Task: estimate the PBE result for a neutral S antisite on the Re site in orthorhombic TaReS₂Te₂ (Imm2, #44) (24-atom cell, μi = μi(pure element)) (remark: doubtful: it includes the strain energy of another functional's geometry).
Answer: E_form 1.97 eV

Task: estimate the r2SCAN with the coupling to phonons result for cubic Hg₃Tl (Pm3̄m, #221).
Answer: γ (r2SCAN) 6.34 mJ/(mol K²)

Task: estimate the r2SCAN result for hexagonal KPbBi (P6̄m2, #187).
Answer: ΔHf -0.29 eV atom⁻¹

Q: What does r2SCAN give for orthorhombic YGaGeO₅ (Pbam, #55)?
A: The D_calc is 5.90 g/cm³ and the cohesion energy is 5.76 eV atom⁻¹.

Q: What does HSE06 give for orthorhombic rubidium metasilicate (Cmcm, #63)?
A: The computed E_gap is 5.09 eV.

Task: estimate the r2SCAN+rVV10 result for tetragonal Ba₃In₂O₅Cl₂ (I4/mmm, #139) (species: H2O).
Answer: energy released on H₂O uptake 1.32 eV per molecule and first-step H₂O uptake by mass 2.3 %

Task: estimate the r2SCAN result for hexagonal LaZnGa (P6₃/mmc, #194).
Answer: ΔHf -0.60 eV atom⁻¹

Q: What does PBE+D4 give for tetragonal BaCu₂S₂ (I4/mmm, #139) ((001) in-plane biaxial strain of +1.5%)?
A: The computed direct gap Eg,dir is 0.273 eV.
Measurements on unstrained BaCu2S2 (α, Pnma) find a band gap of 2.3 eV.

Q: What does r2SCAN give for the neutral Ti vacancy in tetragonal TiPt₃ (I4/mmm, #139) (titanium-rich environment)?
A: The E_form is 4.87 eV.

Task: estimate the r2SCAN result for SiH (Pnma).
Answer: cell volume per atom 15.3 A^3/atom
Experimentally, SiH (P-3m1) has a volume of 17.15 Å³/atom (diffraction).

Task: estimate the r2SCAN with spin-orbit coupling result for NaLaMgH6 (P3).
Answer: conduction-band-edge spin splitting calculated with r²SCAN 6 meV, valence-band-edge spin splitting calculated with r²SCAN 13 meV and valley splitting Δv of the valence band edge at the r²SCAN level 13 meV

Q: What does r2SCAN give for MoP (P-6m2) (at 4 GPa)?
A: The cell volume per atom is 14.2 A^3/atom.
As measured, MoP (P-6m2) at ambient pressure has a volume of 14.35 Å³/atom (diffraction).